Simulation summary

formula  space group  system  method  result  observed
B₁₄CaMg  Imma, No. 74  Mg-site vacancy  r²SCAN with HSE06 band edges  (1-/2-) charge transition level above the VBM 1.33 eV; (1-/2-) charge transition level below the CBM 0.44 eV  -
CsS₂Tb  P6₃/mmc, No. 194  -  GGA-PBEsol  lattice parameter along the a axis 4.054 Å; lattice parameter c 15.80 Å; ρ_calc 5.256 g/cm^3; mean nearest-neighbor separation 2.922 Å  a = 4.102 Å